First-principles data

Compound & Symmetry & System & expt. & Functional & Remark & Result \\
\hline
BrEu$_{2}$P & R$\bar{3}$m & - & - & r²SCAN+rVV10 & - & avg. Bader charge (Eu) 1.39 e; avg. Bader charge (P) -1.90 e; avg. Bader charge (Br) -0.87 e \\
diamond cubic elemental silicon & Fd$\bar{3}$m & Te at a substitutional site complexed with Zn at a substitutional site & - & HSE06 & - & binding energy (> 0 is attractive) for Te$_\text{Si}^{+2}$ + Zn$_\text{Si}^{-1}$ ⇌ (Te$_\text{Si}$–Zn$_\text{Si}$)$^{+1}$ 1.77 eV; binding energy (> 0 is attractive) for Te$_\text{Si}^{+2}$ + Zn$_\text{Si}^{-2}$ ⇌ (Te$_\text{Si}$–Zn$_\text{Si}$)$^{0}$ 2.36 eV \\
orthorhombic scandium tungstate & - & vanadium dopant on a Sc site & - & DD-RSH-CAM & further charges may be stable & (+2/+1) defect level above the top of the valence band 0.70 eV; (+2/+1) defect level below the bottom of the conduction band 7.55 eV; (+1/0) defect level above the top of the valence band 2.90 eV; donor ionization energy (+1/0) 5.36 eV; acceptor ionization energy (0/−1) 6.56 eV; (0/−1) defect level below the bottom of the conduction band 1.69 eV \\
Ag$_{2}$CuPbTe$_{4}$ & I$\bar{4}$2m & - & - & r²SCAN & - & average volume per atom 31.7 Å³ per atom \\
Mn3Pd7 & C2/m & - & - & r²SCAN & - & total magnetic moment per atom 0.00 μB/atom \\
Ca2MgSi2O7 & P-421m & - & - & r²SCAN & - & n-type DOS effective mass 0.50 m_e; effective density of states for electrons at T = 300 K 9e+18 cm⁻³; E$_{CB2}$ − E$_{CB1}$ 1.42 eV; hole eff. mass 4.2 m_e; density-of-states mass m$_{d}$* for holes 7.2 m_e; effective DOS N$_{v}$ (T = 300 K) 4.8e+20 cm⁻³ \\
AgMg$_{3}$Sc$_{4}$ & P4/mmm & - & - & r²SCAN & - & free-carrier plasma energy without interband screening 3.62 eV; lowest of the three principal unscreened plasma energies 3.36 eV; first (lowest) plasmon energy 12.00 eV; Q$_{LSP}$ (−ε′/ε″) at 633 nm 0.19; solar absorptance of an opaque sample 42 %; light transmittance τ$_{v}$ of a 10 nm layer 31 % \\
La$_{2}$TeTi & R$\bar{3}$m & - & - & r²SCAN & not the ground state & density of states within about 0.2 eV of the Fermi energy 0.672 states/eV per atom; mean carrier speed at the Fermi energy 2.380 10⁵ m/s; degree of spin polarisation around E$_{F}$ -16.56 %; maximum atom-resolved spin moment 1.484 μ_B \\
Zn2NBr & Pna21 & - & - & r²SCAN & - & V$_{zz}$(N) -0.76 ×10²¹ V/m²; η of the EFG at N 0.44; absolute value of the nuclear quadrupole coupling constant of nitrogen 0.374 MHz; N NQR frequency ν$_{NQR}$ (highest line) 0.321 MHz; V$_{zz}$(Br) 8.60 ×10²¹ V/m²; η of the EFG at Br 0.94 \\
CdSSe$_{4}$Zn$_{4}$ & Imm2 & - & - & r²SCAN+rVV10 & - & theoretical bandgap 1.73 eV \\
BaBi$_{2}$Mg$_{2}$ & P$\bar{3}$m1 & Mg vacancy, growth conditions giving the lowest defect formation energy & - & r²SCAN+rVV10 with HSE06 band edges & further charges may be stable & defect formation energy of the +3 charge state for E$_{F}$ at the valence band edge 2.57 eV; defect formation energy of the +2 charge state for E$_{F}$ at the valence band edge 2.14 eV; defect formation energy of the +1 charge state for E$_{F}$ at the valence band edge 2.79 eV; defect formation energy of the -1 charge state for E$_{F}$ at the valence band edge 2.24 eV; defect formation energy of the -2 charge state for E$_{F}$ at the valence band edge 2.31 eV \\
MnNa$_{6}$Ni$_{3}$O$_{12}$Sb$_{2}$ & P2 & - & - & r²SCAN+U & - & electron effective mass along a direction 5° from the reciprocal axis c* 0.43 m_e; effective electron mass m*$_{e}$ (⊥ to that direction) 0.39 m_e \\
AsCdPSi & I2$_{1}$2$_{1}$2$_{1}$ & - & - & r²SCAN & - & theoretical density 4.55 g cm⁻³; signed distance to the hull of all other phases (positive above) 7 meV atom⁻¹; crystal binding energy relative to isolated atoms 3.24 eV atom⁻¹ \\
MoVW$_{2}$ & Immm & - & - & r²SCAN & - & average volume per atom 15.2 Å³ per atom \\
Se2Br & C2/m & - & - & r²SCAN+rVV10 & - & energy offset between the first and second valence bands 0.67 eV \\
Br$_{2}$ClLu & C2/m & - & - & r²SCAN+rVV10 & - & E_above_hull 4 meV atom⁻¹; crystal binding energy relative to isolated atoms 4.46 eV atom⁻¹; theoretical density 4.87 g cm⁻³ \\
LiLa2AuO2Se2 & P-4m2 & - & - & LDA & - & softest optical mode frequency at q = 0 (negative if unstable) 37.66 cm⁻¹ \\
ScMgAg2Au3 & C2 & - & - & MACE-MPA-0 (machine-learned potential) & - & softest optical mode frequency at q = 0 (negative if unstable) 12.61 cm⁻¹ \\
KLaNaNbO$_{5}$ & P4/nmm & H at an interstitial site & - & r²SCAN with HSE06 band edges & - & (+1/−1) defect level above the top of the valence band 3.31 eV; (+1/−1) defect level below the bottom of the conduction band 1.76 eV \\
CSbSnY$_{4}$ & Cmcm & - & - & r²SCAN & - & abs. cross section per particle volume (small sphere in water, 400–700 nm) 14 μm²/μm³; abs. cross section per particle volume (small sphere in water, 700–1350 nm) 7.7 μm²/μm³ \\
rocksalt lead(II) telluride & Fm$\bar{3}$m & Co dopant on a Pb site & - & r²SCAN+rVV10 with HSE06 band edges & further charges may be stable & number of singly occupied orbitals in the 0 charge state 3; number of singly occupied orbitals in the -1 charge state 2 \\
Ir$_{2}$Ni$_{4}$Rh$_{3}$ & C2/m & - & - & r²SCAN & - & E$_{form}$ 0.04 eV atom⁻¹ \\
AlP$_{2}$ & P6/mmm & - & - & r²SCAN+D3(BJ) & - & density of states within about 0.2 eV of the Fermi energy 0.391 states/eV per atom; mean carrier speed at the Fermi energy 12.35 10⁵ m/s \\
Bi$_{2}$MgS$_{6}$ & C2/m & - & - & HSE06 & - & theoretical minimum direct band gap 1.407 eV \\
AlAs$_{2}$Ga$_{2}$P & I$\bar{4}$m2 & - & - & PBEsol & - & average volume per atom 21.8 Å³ per atom \\
alpha-manganese(II) telluride & P6$_{3}$/mmc & - & smallest direct gap 1.3 eV (NiAs type, approximate), band gap 1.3 eV (roughly, an indirect gap, at liquid-helium temperature, on a bulk sample) & HSE06 & - & theoretical min. direct gap 2.17 eV; theoretical SOC-corrected band gap 1.09 eV \\
FeNi$_{3}$O$_{12}$Y$_{4}$ & P$\bar{1}$ & - & - & r²SCAN+U & - & saturation magnetic polarisation J$_{s}$ 0.43 T; spin polarisation at the Fermi level 100 % \\
Cs$_{4}$NpSc$_{3}$Se$_{8}$ & R$\bar{3}$m & - & - & r²SCAN+rVV10 & - & depth of the other spin channel's band edge below the valence band maximum 1.30 eV; E$_{CBM}$(opposite spin) − E$_{CBM}$ 0.08 eV \\
Bi$_{2}$O$_{24}$P$_{6}$Ti$_{3}$ & R3 & - & - & r²SCAN & - & shear modulus μ 32.9 GPa; modulus of elasticity in tension 83.3 GPa; Poisson's ratio (μ) 0.27; theoretical density 4.08 g cm⁻³; bulk modulus 59.2 GPa; A$_{U}$ 0.44 \\
AgAu$_{8}$Pd$_{2}$ & C2/m & - & - & r²SCAN & metallic, and in good metals electrons carry most of the heat & Pugh's ductility index (B/G) 5.14; longitudinal speed of sound 3.39 km/s; shear wave velocity 1.33 km/s; mean sound speed 1.51 km/s; θ$_{D}$ 175 K; minimal lattice thermal conductivity (k$_{min}$) 0.51 W m⁻¹ K⁻¹ \\
Al$_{3}$Pd$_{2}$Y & P6/mmm & (10$\bar{1}$0) biaxial strain, ε = +3% & - & HSE06 & - & softest optical mode frequency at q = 0 (negative if unstable) 114.0 cm⁻¹ \\
HfZrAu2Ga2 & P-6m2 & (10-11) surface, ending in half a plane of Au over Ga and, on the other side, ending in half a plane of Au over Zr & - & r²SCAN & - & mean surface energy γ 1.81 J/m²; directionally averaged mean tensile surface stress f 0.9 N/m \\